First-principles data

rutile SnO2 (P42/mnm) by GGA-PBEsol => cell parameter a 4.771 Å, lattice parameter c 3.213 Å, crystallographic density D_x 6.844 g/cm³, ⟨d_NN⟩ 2.066 Å, smallest first-neighbour distance of oxygen 2.066 Å, longest O bond length in the first coordination shell 2.071 Å; vs experiment: a = 4.73, c = 3.18 Å (cassiterite), density 6.9 g/cm³ (tetragonal)
Ag5PrZn (I-4m2, #119) by r²SCAN => heat of formation -0.18 eV atom⁻¹
BGe3Mo2Zr3 (P63/mcm, #193) by a learned potential, quasi-harmonic to first order, on a structure that the potential relaxed and DFT didn't => thermal expansion coefficient along the c axis at room temperature from a machine-learned potential 7.8 ×10⁻⁶ K⁻¹
TlSb (thallium antimonide) (Pm-3m, #221) by LDA => crystallographic density D_x 10.15 g/cm³, density of states at the Fermi energy 0.57 per eV per atom
CCdS3 (R-3c, #167) by GGA-PBEsol => wavenumber of the lowest-lying optical phonon at the Brillouin zone centre (negative if imaginary) -64.86 cm⁻¹, mean clamped-ion dielectric constant 7.934, long-wavelength refractive index n_∞ averaged over polarisation directions 2.817
K2CrBr4 (P-1) by r2SCAN+rVV10 => computed E_gap 1.24 eV
LiC8I (P3) by r2SCAN+rVV10 => heat of formation -0.25 eV atom⁻¹
CuRhTi2 (P4/mmm, #123) by PET-OMat-S (machine-learned potential) => wavenumber of the lowest-lying optical phonon at the Brillouin zone centre (negative if imaginary) 103.9 cm⁻¹
Cl6Ni2Pd (P2/c, #13) by GGA-PBE => mean atomic volume 24.6 Å3/atom
Cl4KLiZn (P2, #3) by r2SCANh => computed E_gap 5.91 eV
bcc elemental tantalum, +1% equibiaxial strain in (001) by GGA-PBEsol => phonon resistivity ρ_ph parallel to c at room temperature 12.56 μΩ-cm, electron mean free path λ (300 K) 3.585 nm; vs experiment: unstrained Ta (bcc, Im-3m): resistivity 12.3 μΩ cm
NiAgRu2 (P4/mmm) by GGA-PBEsol => heat of formation 0.51 eV atom⁻¹
Cs3Mo2O8Tl (P-3m1, #164) by DD-r2SCANH with spin-orbit coupling => DD-r2SCANH minimum direct gap minus fundamental gap 0.00 eV
L12 Rh3Sc by r²SCAN => total magnetic moment per atom 0.00 μB/atom
AsCuHg2Se4 (Cm, #8) by r2SCAN+rVV10 => total magnetic moment per atom 0.00 μB/atom
Hg2KTl2 (I4/mmm, #139) by anisotropic Eliashberg theory in PBEsol, with spin-orbit coupling => superconducting transition temperature from anisotropic Eliashberg theory including spin-orbit coupling 3.5 K
B2NAs (P-4m2), -1% biaxial strain in the (001) plane by GGA-PBEsol => incompressibility 219 GPa
L21 Cu2InZr by r²SCAN => heat of formation -0.28 eV atom⁻¹
FeLa2MnO6 (P21/c, #14) by r2SCAN+U => E_compound − E_competing phases 21 meV atom⁻¹
NiCu2Zn (P4/mmm), -0.8% uniaxial strain along [110] by LDA => mean atomic volume 11.0 Å3/atom; vs experiment: unstrained NiCu2Zn (P4/mmm): volume 12.01 Å³/atom (diffraction)
As2CaCd2 (P-3m1, #164) by GGA-PBE => mean atomic volume 24.7 Å3/atom; vs experiment: volume 23.99 Å³/atom (diffraction)
BaCe2O6Sr (R3, #146) by r²SCAN => computed minimum direct band gap 2.61 eV
InGaAlN3 (P3m1), -2.4% biaxial strain in the (0001) plane, other dimensions held by PET-MAD-S 1.6+D3(BJ) (machine-learned potential) => strain energy 20.01 meV atom⁻¹, average in-plane stress (σ_xx + σ_yy)/2 (tensile > 0) -11.42 GPa
CuF6Ni (R32, #155) by r2SCAN+U => mean atomic volume 10.9 Å3/atom
ordered AsTe0.75S0.25 (C2/c, #15) by r2SCAN+rVV10 (remark: without LO-TO splitting) => highest optical phonon frequency at Γ 342 cm⁻¹
LaNbO6Ti (P3, #143) by PET-OMat, quasi-harmonic to first order (on a structure that the potential relaxed and DFT didn't) => mean linear thermal expansivity at room temperature calculated with a machine-learned force field (MLFF) 5.2 ×10⁻⁶ K⁻¹, average coefficient of linear thermal expansion between 300 and 1000 K from a machine-learned interatomic potential 6.2 ×10⁻⁶ K⁻¹, a-axis CTE at room temperature (MLIP) 3.9 ×10⁻⁶ K⁻¹, MLIP-predicted axial thermal expansion coefficient α_b at room temperature 3.9 ×10⁻⁶ K⁻¹, thermal expansion coefficient along the c axis at room temperature from a machine-learned potential 7.7 ×10⁻⁶ K⁻¹
AgAl2Ti (P4/mmm, #123) by GGA-PBE => wavenumber of the lowest-lying optical phonon at the Brillouin zone centre (negative if imaginary) 87.18 cm⁻¹
Li3AlH6 (trilithium hexahydroaluminate) (R-3, #148) by r²SCAN => crystallographic density D_x 1.03 g/cm³, E_coh 2.57 eV atom⁻¹; vs experiment: density 1.02 g/cm³
Al5CoRu4 (P4/mmm, #123) by r²SCAN => maximum atomic magnetic moment μ_max 0.14 Bohr magnetons, μ_0M_s 0.00 T, unsigned degree of spin polarisation at E_F 0.0 %, energy gain of the FM state over the most stable alternative spin configuration 1 meV per magnetic atom
Fe2GeSbTc4 (R-3m, #166) by r²SCAN => total magnetic moment per atom 0.00 μB/atom
CsCu3Te2 (P-3m1, #164) by r2SCAN+rVV10 => mean atomic volume 33.0 Å3/atom
layered lithium chromite by r2SCANh => maximum atomic magnetic moment μ_max 2.41 Bohr magnetons, μ_0M_s 0.00 T, energy gain of the FM state over the most stable alternative spin configuration -49 meV per magnetic atom; vs experiment: ordered moment 2.68 μB (for Cr, give or take 0.13)